Calculated properties

We ran HSE on CrPt3 (No. 139) and found that its density of states within about 0.4 eV of the Fermi level is 0.707 states/eV per atom and its largest spin moment on one atom is 3.353 μB. As measured, CrPt3 (Pm-3m) has an ordered moment of 2.22 μB (for Cr, 300 K, ordered alloy).

When Fe2Al3Ga (No. 227) is calculated with HSE, the density of states within about 0.4 eV of the Fermi level is 0.331 states/eV per atom.

When FeIr4 (C2/m) is calculated with optB88-vdW, the density of states within about 0.4 eV of the Fermi level is 0.999 states/eV per atom and the largest spin moment on one atom is 2.260 μB.

We ran LDA on D019 Fe3Ge (spins up-down-up-down) and found that its density of states within about 0.4 eV of the Fermi level is 1.490 states/eV per atom, its largest spin moment on one atom is 1.649 μB and its energy relative to the parallel start is 110.2 meV per Fe atom. When Fe3Ge (hexagonal kagome, Mn3Sn type, P63/mmc) is measured, the ordered moment is 2 μB (for Fe).

When a neutral Cu vacancy (V_Cu) in NiCu (No. 166) (36-atom cell) is calculated with r²SCAN, the density of states within about 0.4 eV of the Fermi level is 0.790 states/eV per atom, the spin polarisation near the Fermi level is -60.81 %, the net spin moment of the cell is 11.91 μB and the largest spin moment on one atom is 0.773 μB.

We ran GGA-PBEsol on Nb8Mo6FeNi (No. 69) (at 12 GPa) and found that its density of states within about 0.4 eV of the Fermi level is 0.747 states/eV per atom.

When Mg6Hf2ZrIn3 (No. 12) is calculated with GGA-PBEsol, the density of states within about 0.4 eV of the Fermi level is 0.448 states/eV per atom, the shear modulus (Hill average) is 46.67 GPa, the Young's modulus (Hill average) is 115.3 GPa, the highest zone-centre vibration of the computed cell is 291.7 cm⁻¹, the energy of mixing from Mg2HfIn and Mg2ZrIn in the P4/mmm structure is -0.049 meV/atom and the Poisson's ratio (Hill average) is 0.235.

We ran r²SCAN on Sr3Cu2Zn2As4 (No. 164) (+2.4% biaxial strain in the (0001) plane) and found that its density of states within about 0.4 eV of the Fermi level is 0.029 states/eV per atom, its energy relative to the unstrained cell is 11.41 meV/atom and its mean in-plane stress, positive in tension is 3.296 GPa.

When Al incorporated on the Si sublattice (Al_Si) (site 4 of 7) in GeSi7C7Sn (No. 156) (1 in 21) is calculated with r2SCAN+D3(BJ), the density of states within about 0.4 eV of the Fermi level is 0.066 states/eV per atom.

When Pt incorporated on the Ir sublattice (Pt_Ir) in Ca2IrRh3 (No. 166) (1 in 4) is calculated with LDA, the density of states within about 0.4 eV of the Fermi level is 1.090 states/eV per atom.

We ran GGA-PBEsol on a neutral B vacancy (V_B) in W2B (ditungsten boride) (No. 140) (24-atom cell) and found that its density of states within about 0.4 eV of the Fermi level is 0.530 states/eV per atom.

When Mg incorporated on the In sublattice (Mg_In) in Pd3In (No. 59) (1 in 8) is calculated with GGA-PBEsol, the density of states within about 0.4 eV of the Fermi level is 0.594 states/eV per atom.